formula & symmetry & case & theory & remark & result & observed \\
\hline
CaPtP & #194 & (11-20)-oriented surface, thickness t = 4.0 Å & DFT-r2SCAN & - & DOS within ~0.2 eV of E$_{F}$ 0.746 states/eV per atom & - \\
As2O3 & R3m & -3% uniaxial strain along [1-100], other dimensions held & GLLB-SC & - & effective mass of electrons 1.73 m₀ & - \\
CuNiMnTe$_{3}$ & #11 & - & r2SCAN+rVV10 & - & magnetic moment 0.5 μB per atom & - \\
LiYI$_{4}$ & #10 & - & r2SCAN+rVV10 & - & calculated E$_{g}$ 2.4 eV & - \\
CdPbZr6 & P4/nmm & 2 + 2 superlattice & DFT-r2SCAN & - & DOS within ~0.4 eV of E$_{F}$ 0.922 states/eV per atom & - \\
BaYCr$_{2}$O$_{8}$ & #5 & - & r2SCAN+U & - & per-atom electron population of the occupied O(2p) states 4.8; DOS-weighted average of E − E$_{VBM}$ over occupied O 2p states -4.30 eV & - \\
C5H12ClN & P21/c & - & r2SCAN+rVV10 & - & volume 9 Å3/atom & volume = 9.64 Å³/atom (291 K, diffraction) \\
YTiPt$_{6}$ & #123 & - & DFT-r2SCAN & - & intrinsic resistivity at 300 K 17 micro-ohm cm & - \\
ScGaS2 & P63/mmc & - & DFT-r2SCAN & has imaginary modes; without LO-TO splitting & highest-frequency Γ mode without LO–TO splitting 367 cm-1 & - \\
Pt$_{8}$Si & #139 & - & DFT-r2SCAN & - & spectral reflectance R(λ) at 450 nm 61 %; spectral reflectance R(λ) at 550 nm 65 %; spectral reflectance R(λ) at 633 nm 66 %; spectral reflectance R(λ) at 650 nm 67 % & - \\
Ruddlesden-Popper barium orthostannate & #139 & Cu substituting for Sn, on 1 of 5 sublattice sites & PBEsol+U & - & net spin magnetic moment per cell 1 μB; maximum spin magnetic moment on a single atom 0.425 μB & - \\
Sr$_{2}$VO$_{4}$Cl & #57 & - & DFT-r2SCAN & - & effective mass of electrons 6.40 m₀ & - \\
Cu$_{2}$CdSnTe$_{2}$S$_{2}$ & #42 & (010)-oriented surface, top layer Cu$_{2}$Te$_{2}$, then CdSnS$_{2}$ and, on the other side, top layer CdSnS$_{2}$, then Cu$_{2}$Te$_{2}$ & r2SCAN+rVV10 & - & γ$_{avg}$ 0.45 J/m²; directionally averaged mean tensile surface stress f 1.1 N/m & - \\
PrCo9Si4 & I4/mcm, #140 & - & DFT-r2SCAN & - & ρλ product along the least favorable axis 29.8 ×10⁻¹⁶ Ω m²; spin polarisation of the current 95 % & - \\
SnSe$_{2}$O$_{6}$ & #14 & +2.4% equibiaxial strain in (100) & SevenNet-l3i5 (machine-learned potential) & - & E$_{strain}$ 2.354 meV/atom; average in-plane normal stress (+ tensile, − compressive) 0.960 GPa & - \\
SrSn$_{2}$Te$_{3}$ & #26 & (110)-oriented surface, thickness t = 8.0 Å & MACE-MPA-0 (machine-learned potential) & - & surface formation energy 0.2 J/m² & - \\
Na$_{2}$H$_{2}$Te & #15 & - & DFT-r2SCAN & - & mean atoms-in-molecules (AIM) charge on Na 0.84 e; mean atoms-in-molecules (AIM) charge on H -0.05 e; mean atoms-in-molecules (AIM) charge on Te -1.57 e & - \\
NbFe & R-3m & - & PBEsol+DMFT at 600 K with a fixed double counting & - & magnetic-ion character at the poorer band edge in DMFT, set to 0 if gapless or if a wide band determines the gap 0.00 % & - \\
Ca$_{2}$Ag$_{3}$ & #166 & - & DFT-r2SCAN & - & unscreened Drude plasma energy 4.85 eV; lowest unscreened intraband plasma energy over electric-field directions 4.73 eV; lowest bulk plasmon energy 4.03 eV; optical transparency window width ΔE above the plasmon 0.00 eV; Q$_{LSP}$ (−ε′/ε″) at 633 nm 1.4; solar-weighted absorptance of an optically thick sample 27 % & - \\
Ag$_{5}$Se$_{2}$Cl & #12 & (001) in-plane biaxial strain of +2.4%, no out-of-plane cell relaxation & DFT-r2SCAN & - & harmonic average of the effective mass of holes over crystal directions 0.730 m₀; E$_{strain}$ 8.731 meV/atom; average in-plane normal stress (+ tensile, − compressive) 2.620 GPa & - \\
YSc$_{3}$O$_{6}$ & #11 & N substituting for O, Wyckoff position 2e (0.92, 0.25, 0.59), at the chemical potential limit most favorable to the defect & r2SCAN with HSE06 band edges & - & formation energy (charge +3, Fermi level at VBM) -0.79 eV; formation energy (charge +2, Fermi level at VBM) -0.49 eV; formation energy (charge 0, Fermi level at VBM) 2.07 eV; formation energy (charge -1, Fermi level at VBM) 3.93 eV & - \\
UO(P$_{2}$O$_{7}$) & #12 & - & r2SCAN+rVV10 & - & formation enthalpy -2.6 eV per atom & - \\
ZnGaAlTeSe3 & P1 & electrons & HSE06+SOC & - & peak thermoelectric power factor per relaxation time at 300 K 7.1 ×10¹⁰ W/(m K² s); peak thermoelectric power factor per relaxation time at 600 K 25 ×10¹⁰ W/(m K² s); peak thermoelectric power factor per relaxation time at 900 K 49 ×10¹⁰ W/(m K² s) & - \\
KFeO2 & Pbca & - & vdW-DF3-opt2 & - & spin magnetic moment of Fe 3.14 μB & ordered moment = 3.91 μB (for Fe, neutron powder diffraction) \\